We ran HSE06+BSE on TlInCl₄Br₂ in P1 and found that its binding energy of the lowest direct exciton is 1.177 eV and its energy of the lowest bright exciton is 2.484 eV.
When HfSiO₄ in I4₁/amd is calculated with HSE06+BSE, the binding energy of the lowest direct exciton is 1.020 eV, the energy of the lowest bright exciton is 6.523 eV and the refractive index at 589 nm with excitons is 2.020.
We ran HSE06+BSE on CH6N3O4Re in P-1 (at 4 GPa) and found that its binding energy of the lowest direct exciton is 1.531 eV, its reflectance at 589 nm is 9.659 % and its refractive index at 589 nm is 1.902.
When SrO2 in I4/mmm is calculated with HSE06+BSE, the binding energy of the lowest direct exciton is 1.705 eV and the refractive index at 589 nm with excitons is 1.886.
When SO₂ in Aea2 (at 1 GPa) is calculated with G0W0+BSE, the binding energy of the lowest direct exciton is 3.614 eV, the energy of the lowest bright exciton is 3.586 eV and the refractive index at 589 nm with excitons is 1.587. Experimentally, SO2 (Aea2) has a refractive index of 1.48 (film, at 670 nm, 85 K, two-angle laser interferometry).
We ran HSE06+BSE on MgMoO4 in C2/c and found that its binding energy of the lowest direct exciton is 1.224 eV, its energy of the lowest bright exciton is 3.240 eV and its refractive index at 589 nm with excitons is 2.196. When MgMoO4 (C2/m) is measured, the refractive index is 1.84 (powder, at 589 nm, greatest principal value, grain immersion in white light).
We ran HSE06+BSE on monoclinic benzene (C₆H₆) (-1.5% biaxial strain in the (001) plane) and found that its binding energy of the lowest direct exciton is 2.194 eV and its refractive index at 589 nm with excitons is 1.896.
When MgBe3O4 in Cm is calculated with HSE06+BSE, the binding energy of the lowest direct exciton is 0.660 eV, the energy of the lowest bright exciton is 6.836 eV and the refractive index at 589 nm with excitons is 1.777.
We ran HSE06+BSE on BSeCl in Amm2 (+2% uniaxial strain along [010]) and found that its binding energy of the lowest direct exciton is 1.061 eV and its energy of the lowest bright exciton is 1.904 eV.
We ran HSE06+BSE on LaCuS₂ in P3m1 (remark: doubtful) and found that its binding energy of the lowest direct exciton is 0.236 eV, its energy of the lowest bright exciton is 2.686 eV and its refractive index at 589 nm with excitons is 3.211.
We ran HSE06+BSE on PbSnO3 in C2/m (+1.5% biaxial strain in the (001) plane) and found that its binding energy of the lowest direct exciton is 0.434 eV and its refractive index at 589 nm with excitons is 2.470.
When PbGeAl2F10 in C2 is calculated with HSE06+BSE, the binding energy of the lowest direct exciton is 1.689 eV, the energy of the lowest bright exciton is 4.533 eV and the refractive index at 589 nm with excitons is 1.723.
When CaSnP₂O₈ in C2/m is calculated with HSE06+BSE, the binding energy of the lowest direct exciton is 0.980 eV and the refractive index at 589 nm with excitons is 1.736.
We ran HSE06+BSE on GeIF₃ in Cmc2₁ (at 3 GPa) and found that its binding energy of the lowest direct exciton is 1.353 eV and its refractive index at 589 nm with excitons is 1.867.
We ran HSE06+BSE on HgMoO₄ in C2/c (-1.2% biaxial strain in the (100) plane) and found that its binding energy of the lowest direct exciton is 0.546 eV and its refractive index at 589 nm with excitons is 2.396.
We ran HSE06+BSE on LaAsO4 in I41/a (remark: doubtful) and found that its binding energy of the lowest direct exciton is 0.737 eV, its energy of the lowest bright exciton is 5.617 eV and its refractive index at 589 nm with excitons is 1.952.